Calculated properties

Within PBEsol, tetragonal Al1 Ga2 N3 (I-4m2) (under biaxial strain of -1% in the (001) plane) is found to have an a-axis lattice constant of 3.124 Å, a unit-cell edge length c of 13.49 Å, a crystallographic density D_x of 5.255 g/cm³, an average nearest-neighbor distance of 1.916 Å, a shortest Al nearest-neighbour distance of 1.893 Å and a longest center-to-vertex distance in the Al coordination polyhedron of 1.893 Å.
rocksalt calcium oxide was studied in PBEsol, where its a-axis lattice constant equals 4.776 Å, its crystallographic density D_x equals 3.419 g/cm³, its average nearest-neighbor distance equals 2.388 Å, its shortest O nearest-neighbour distance equals 2.388 Å and its longest center-to-vertex distance in the O coordination polyhedron equals 2.388 Å. In experiments on CaO (Fm-3m), a = 4.81 Å (cubic, powder, 298 K, X-ray diffraction) and the density is 3.32 g/cm³ (293 K, approximate).
Within PBEsol, rhombohedral antimony (under biaxial strain of +1% in the (0001) plane) is found to have an a-axis lattice constant of 4.369 Å, a unit-cell edge length c of 10.93 Å, a crystallographic density D_x of 6.715 g/cm³, an average nearest-neighbor distance of 2.944 Å, a shortest Sb nearest-neighbour distance of 2.944 Å and a longest center-to-vertex distance in the Sb coordination polyhedron of 3.298 Å. Measurements on unstrained Sb (R-3m) find a density of 6.69 g/cm³ (300 K). Measurements on unstrained Sb (rhombohedral, R-3m) find a = 4.307, c = 11.273 Å (hexagonal axes).
Within PBEsol, tetragonal ordered PbZr0.5Ti0.5O3 (P4mm) (under biaxial strain of -2.4% in the (110) plane) is found to have an a-axis lattice constant of 5.613 Å, a unit-cell edge length c of 4.169 Å, a crystallographic density D_x of 8.218 g/cm³, an average nearest-neighbor distance of 2.030 Å, a shortest Zr nearest-neighbour distance of 1.973 Å and a longest center-to-vertex distance in the Zr coordination polyhedron of 2.196 Å.
cubic Ge1 Pt1 Zr1 (F-43m) was studied in PBEsol, where its a-axis lattice constant equals 6.128 Å, its crystallographic density D_x equals 10.36 g/cm³, its average nearest-neighbor distance equals 2.653 Å, its shortest Ge nearest-neighbour distance equals 2.653 Å and its longest center-to-vertex distance in the Ge coordination polyhedron equals 2.653 Å.
fcc palladium was studied in PBEsol, where its a-axis lattice constant equals 3.876 Å, its crystallographic density D_x equals 12.14 g/cm³, its average nearest-neighbor distance equals 2.741 Å, its shortest Pd nearest-neighbour distance equals 2.741 Å and its longest center-to-vertex distance in the Pd coordination polyhedron equals 2.741 Å. Experiment gives it a = 3.891 Å and a density of 12 g/cm³ (near STP).
Within PBE, Si on the P site (site 2 of 4) in monoclinic ordered Ga0.2Al0.8P0.8As0.2 (Cm) (sublattice concentration 1/12) is found to have an a-axis lattice constant of 13.07 Å, a b-axis length of 3.927 Å, a unit-cell edge length c of 9.641 Å, an average distance from the impurity site to the 4 nearest atoms of 2.428 Å and a relative change in volume per atom of 0.912 %.
Within PBE+D3(BJ), TaWMo2Se8 (P-6m2) (-0.5% biaxial strain in the (11-20) plane) is found to have an a-axis lattice constant of 3.306 Å, a unit-cell edge length c of 25.27 Å, a crystallographic density D_x of 8.226 g/cm³, an average nearest-neighbor distance of 2.542 Å, a shortest W nearest-neighbour distance of 2.538 Å and a longest center-to-vertex distance in the W coordination polyhedron of 2.542 Å.
WC-type NbN (P-6m2) (at 4.5 GPa) was studied in PBEsol, where its a-axis lattice constant equals 2.921 Å, its unit-cell edge length c equals 2.846 Å, its crystallographic density D_x equals 8.440 g/cm³, its average nearest-neighbor distance equals 2.207 Å, its shortest Nb nearest-neighbour distance equals 2.207 Å and its longest center-to-vertex distance in the Nb coordination polyhedron equals 2.207 Å. Experiment gives NbN (WC type, P-6m2) at ambient pressure a = 2.95 Å (Nb-rich limit of homogeneity range). Experiment gives NbN (δ, cubic, B1 (rock-salt), Fm-3m) at ambient pressure a density of 8.47 g/cm³ (calculated from X-ray lattice constants).
Within PBEsol, rhombohedral B1 Ga1 P2 (R3m) (+4.5% uniaxial deformation along [11-20]) is found to have an a-axis lattice constant of 3.522 Å, a unit-cell edge length c of 17.48 Å, a crystallographic density D_x of 3.685 g/cm³, an average nearest-neighbor distance of 2.064 Å, a shortest B nearest-neighbour distance of 1.954 Å and a longest center-to-vertex distance in the B coordination polyhedron of 2.173 Å.
Within r2SCAN, hexagonal Au1 Ge1 Sc1 (P6_3mc) is found to have an a-axis lattice constant of 4.323 Å, a unit-cell edge length c of 6.915 Å, a crystallographic density D_x of 9.333 g/cm³ and an average nearest-neighbor distance of 2.676 Å. When it is measured, a = 4.308, c = 6.846 Å (diffraction).
Within PBEsol, tetragonal ordered In0.75Ga0.25N (P-4m2) is found to have an a-axis lattice constant of 3.429 Å, a unit-cell edge length c of 9.792 Å, a crystallographic density D_x of 6.783 g/cm³ and an average nearest-neighbor distance of 2.088 Å.
Within PBE+U, orthorhombic As2 Fe1 Ni2 O8 (Cmce) is found to have an a-axis lattice constant of 6.119 Å, a b-axis length of 11.38 Å and a unit-cell edge length c of 8.361 Å.
Within PBEsol, clausthalite (lead selenide) (under biaxial strain of -0.5% in the (111) plane) is found to have an a-axis lattice constant of 6.085 Å, a crystallographic density D_x of 8.436 g/cm³, an average nearest-neighbor distance of 3.043 Å, a shortest Pb nearest-neighbour distance of 3.043 Å, a longest center-to-vertex distance in the Pb coordination polyhedron of 3.043 Å and an out-of-plane strain normal to (111) of 0.555 %. As measured, unstrained PbSe (Fm-3m) has a = 6.124 Å (298 K). As measured, unstrained PbSe (clausthalite, Fm-3m) has a density of 8.269 g/cm³ (X-ray).
Within PBE, HgCdSe2 (P3m1) is found to have an a-axis lattice constant of 4.413 Å, a unit-cell edge length c of 7.202 Å, a crystallographic density D_x of 6.439 g/cm³, an average nearest-neighbor distance of 2.698 Å and a shortest nearest-neighbor distance of 2.691 Å.
Within r2SCAN+D3(BJ), a 2D sheet of Bi2 S1 Te2 (bilayer, parallel stacking, Te over S) is found to have an a-axis lattice constant of 4.248 Å, an average nearest-neighbor distance of 3.016 Å, a thickness between the outermost atoms of 17.22 Å and a spacing d between monolayer centers in the bilayer of 10.19 Å.
trigonal Pd1 Re1 S2 Se2 (P3m1) was studied in rev-vdW-DF2, where its a-axis lattice constant equals 3.496 Å, its unit-cell edge length c equals 11.22 Å, its crystallographic density D_x equals 7.199 g/cm³ and its average nearest-neighbor distance equals 2.443 Å.
Within PBE+D3(BJ), rhombohedral Bi1 Sb1 Te3 (R3m) is found to have an a-axis lattice constant of 4.330 Å and a unit-cell edge length c of 30.05 Å.
Within PBEsol, monoclinic ordered Mg0.5Zn0.5O (Cm) (under biaxial strain of +0.5% in the (010) plane) is found to have an a-axis lattice constant of 11.82 Å, a b-axis length of 3.251 Å, a unit-cell edge length c of 7.659 Å, a crystallographic density D_x of 4.241 g/cm³, an average nearest-neighbor distance of 1.972 Å and a shortest Zn nearest-neighbour distance of 1.970 Å.
Within PBEsol, rutile GeO2 (P42/mnm) (at 8 GPa) is found to have an a-axis lattice constant of 4.367 Å, a unit-cell edge length c of 2.871 Å, a crystallographic density D_x of 6.348 g/cm³, an average nearest-neighbor distance of 1.873 Å, a shortest O nearest-neighbour distance of 1.873 Å and a longest center-to-vertex distance in the O coordination polyhedron of 1.885 Å. As measured, GeO2 (C4 (rutile) type, P42/mnm) at ambient pressure has a = 4.4, c = 2.87 Å. As measured, GeO2 (tetragonal, P42/mnm) at ambient pressure has a density of 6.239 g/cm³ (298 K).
Within rev-vdW-DF2, hexagonal silicon carbide (P-6m2) (under biaxial strain of -1% in the (0001) plane) is found to have an a-axis lattice constant of 3.071 Å, a unit-cell edge length c of 6.631 Å, a crystallographic density D_x of 2.459 g/cm³, an average nearest-neighbor distance of 1.773 Å, a shortest Si nearest-neighbour distance of 1.773 Å and a longest center-to-vertex distance in the Si coordination polyhedron of 1.773 Å. Measurements on unstrained SiC (hexagonal or cubic) find a density of 3.217 g/cm³.
A 2D sheet of As1 Cl1 Ta1 was studied in PBEsol, where its a-axis lattice constant equals 3.091 Å, its average nearest-neighbor distance equals 2.571 Å, its thickness between the outermost atoms equals 3.792 Å, its shortest As nearest-neighbour distance equals 2.712 Å and its longest center-to-vertex distance in the As coordination polyhedron equals 2.712 Å.
B2 MgAg was studied in PBEsol, where its a-axis lattice constant equals 3.284 Å, its crystallographic density D_x equals 6.196 g/cm³, its average nearest-neighbor distance equals 2.844 Å, its shortest Mg nearest-neighbour distance equals 2.844 Å and its longest center-to-vertex distance in the Mg coordination polyhedron equals 2.844 Å. Experiment gives it a = 3.302 Å (diffraction) and a density of 6.07 g/cm³ (beta', single crystal, 200 K).
Within PBEsol, trigonal Ga1 N3 Sc2 (P-3m1) is found to have an a-axis lattice constant of 3.128 Å, a unit-cell edge length c of 7.503 Å, a crystallographic density D_x of 5.267 g/cm³ and an average nearest-neighbor distance of 2.185 Å.
Within PBEsol, rhombohedral Pt1 Sc1 (R-3m) is found to have an a-axis lattice constant of 4.612 Å, a unit-cell edge length c of 5.650 Å, a crystallographic density D_x of 11.49 g/cm³, an average nearest-neighbor distance of 2.824 Å and a Pt–neighbour distance averaged over the 8 closest atoms of 2.824 Å.
bcc molybdenum was studied in PBEsol, where its a-axis lattice constant equals 3.127 Å, its crystallographic density D_x equals 10.42 g/cm³, its average nearest-neighbor distance equals 2.708 Å, its shortest Mo nearest-neighbour distance equals 2.708 Å and its longest center-to-vertex distance in the Mo coordination polyhedron equals 2.708 Å. When it is measured, a = 3.147 Å (bcc, powder, 298 K, filings annealed 1000 C for 3 h) and the density is 10.22 g/cm³ (bcc, 293 K).
Within PBEsol, zincblende cadmium telluride (1 GPa) is found to have an a-axis lattice constant of 6.444 Å, a crystallographic density D_x of 5.957 g/cm³, an average nearest-neighbor distance of 2.790 Å, a shortest Te nearest-neighbour distance of 2.790 Å, a longest center-to-vertex distance in the Te coordination polyhedron of 2.790 Å and a volume change of -2.233 %. In experiments on CdTe (cubic, F-43m) at ambient pressure, the density is 5.86 g/cm³. In experiments on CdTe (β, cubic, F-43m) at ambient pressure, a = 6.48 Å.
trigonal C2 Pd1 Rb2 (P-3m1) (biaxially strained by -0.75% in the (0001) plane) was studied in PBE, where its a-axis lattice constant equals 5.415 Å and its unit-cell edge length c equals 5.302 Å. When unstrained C2 Pd1 Rb2 (P-3m1) is measured, a = 5.36 Å (295 K, synchrotron powder diffraction).
CrVO4-type PVO4 (Cmcm) was studied in PBE (remark: not the ground state), where its a-axis lattice constant equals 5.260 Å, its b-axis length equals 7.893 Å, its unit-cell edge length c equals 6.421 Å, its crystallographic density D_x equals 3.636 g/cm³ and its average nearest-neighbor distance equals 1.615 Å. In experiments on it, a = 5.232, b = 7.774, c = 6.285 Å (diffraction, on the paper's own axes).
Within PBEsol, orthorhombic Ca1 P2 Pd2 (Fmmm) is found to have an a-axis lattice constant of 5.834 Å, a b-axis length of 5.819 Å, a unit-cell edge length c of 9.606 Å, a crystallographic density D_x of 6.414 g/cm³, an average nearest-neighbor distance of 2.469 Å and a Ca–neighbour distance averaged over the 16 closest atoms of 3.137 Å.
rhombohedral C1 N1 Na1 O1 (R3m) (under biaxial strain of +2% in the (0001) plane) was studied in r2SCAN, where its a-axis lattice constant equals 3.632 Å, its unit-cell edge length c equals 14.93 Å, its crystallographic density D_x equals 1.898 g/cm³, its average nearest-neighbor distance equals 1.509 Å, its shortest N nearest-neighbour distance equals 1.187 Å and its longest center-to-vertex distance in the N coordination polyhedron equals 1.187 Å. In experiments on unstrained C1 N1 Na1 O1 (F5_1 type, R3m), the density is 1.937 g/cm³. In experiments on unstrained C1 N1 Na1 O1 (R3m), a = 3.576, c = 15.1 Å.
rhombohedral ordered Sc0.5In0.5N (R3m) was studied in PBEsol, where its a-axis lattice constant equals 3.489 Å, its unit-cell edge length c equals 16.88 Å, its crystallographic density D_x equals 5.256 g/cm³, its average nearest-neighbor distance equals 2.104 Å, its shortest N nearest-neighbour distance equals 2.078 Å and its longest center-to-vertex distance in the N coordination polyhedron equals 2.168 Å.